Formula	Space group	Case	Functional	Remark	Surface ionization energy [eV]	experimental value
SiOS	P212121	(001) surface	r²SCAN+D4	-	7.17	-
barium hexatitanate (BaTi$_6$O$_{13}$)	P$\bar{1}$	(100) slab	DFT (r2SCAN)	-	7.37	-
Sb3AsSe6	P21/m	sheet, 1 layer	HISS	-	5.58	-
C-type dysprosium sesquioxide (111)	-	terminated by 3 O over 3 O and 3 O, from the bulk band edges	hybrid DFT (HSE06)	4f levels left out	6.91	-
BaSr$_3$Bi$_2$O (107)	I4mm	terminated by Bi over Sr (out of SrO) and Sr, from the bulk band edges	r²SCAN+rVV10	-	4.02	-
Hg$_2$SiS$_4$ (101)	I$\bar{4}$2m	5.0 Å film	hybrid DFT (HSE06)	-	6.97	-
PbS$_3$ (102)	P2$_1$/m	terminated by Pb (out of PbS) over S (out of PbS) and S, from the bulk band edges	hybrid DFT (HSE06)	-	4.60	-
bismuth octaborate (Bi$_2$B$_8$O$_{15}$)	P$\bar{1}$	(100) slab, terminated by BiB$_2$O$_7$ over BO, from the bulk band edges	DFT (r2SCAN)	-	7.12	-
boron subphosphide (B$_6$P)	R$\bar{3}$m	(0001) slab, terminated by 3 B over P, 3 B and 3 B, from the bulk band edges	hybrid DFT (HSE06)	-	6.85	-
NaMnF$_4$ (010)	P2$_1$/c	terminated by F over F and NaMn, from the bulk band edges	hybrid DFT (HSE06)	-	8.80	-
NaTaN$_2$ (100)	Fd$\bar{3}$m	-	r²SCAN+rVV10	-	4.03	-
YAg(CO3)2	C2/c	(22-1) surface, ending in O over O and 2 O, from the bulk band edges	hybrid DFT (HSE06)	-	7.59	-
GdY$_{15}$O$_{24}$ (001)	C2	terminated by YO$_2$ over O, 2 Y, O, YO$_2$, YO$_3$ and GdY, from the bulk band edges	hybrid DFT (HSE06)	-	5.94	-
BaAg2GeS4	I222	(001) surface, 15.9 Å film	HSE12	-	5.76	-
half-Heusler yttrium palladium bismuthide (100)	-	terminated by YBi over Pd, from the bulk band edges	hybrid DFT (HSE06)	-	3.33	-
C$_8$H$_{14}$N$_2$O$_9$Sr (20$\bar{1}$)	C2/c	terminated by 2 H (out of H$_2$O) over HO$_2$, from the bulk band edges	r²SCAN+rVV10	-	6.54	-
ordered GeSe$_{0.5}$S$_{0.5}$ (001)	P2$_1$/m	terminated by Ge over S, from the bulk band edges	hybrid DFT (HSE06)	-	5.01	GeSe0.5S0.5 (alloy, Pnma): surface ionisation energy 5.6 eV (XPS)
Y$_2$Au$_5$F$_{21}$ (10$\bar{2}$)	P2/c	terminated by F over F and F, from the bulk band edges	hybrid DFT (HSE06)	-	10.55	-
AlCrSbO6	P42nm	(110) surface, ending in 3 O over Al2Cr2Sb2O6, from the bulk band edges	hybrid DFT (HSE06)	-	8.08	-
Ba$_2$LaAlSe$_5$ (100)	Cmc2$_1$	terminated by Ba$_2$LaAlSe$_5$ over Ba$_2$LaAlSe$_5$, from the bulk band edges	hybrid DFT (HSE06)	-	5.24	-
Nd3MnAlS7	P63	(11-20) surface, ending in Nd over NdS2, from the bulk band edges	hybrid DFT (HSE06)	4f levels left out	4.57	-
gray As	R-3m	sheet, 2 layers	HSEsol	-	5.40	-
Sr$_6$ScGa(BO$_3$)$_6$ (11$\bar{2}$0)	R$\bar{3}$	-	DFT (r2SCAN)	-	3.87	-
juangodoyite Na$_2$Cu(CO$_3$)$_2$ (100)	-	terminated by NaO over O, from the bulk band edges	hybrid DFT (HSE06)	-	7.06	-